First-principles data

We ran DFT (PBE) on LiNaSe (F-43m, cubic) and found that its volume is 22.8 Å3/atom.
When NaGaS2O8 (C2/m, monoclinic) is calculated with DFT (r2SCAN), the volume is 11.9 Å3/atom.
When ordered W0.5Mo0.5Ni4 (P4/m, tetragonal) is calculated with DFT (r2SCAN), the volume is 11.3 Å3/atom.
When antifluorite Rb2S (Fm-3m) is calculated with DFT (r2SCAN), the volume is 39.2 Å3/atom. Measurements on Rb2S (Fm-3m) find a volume of 37.31 Å³/atom (diffraction).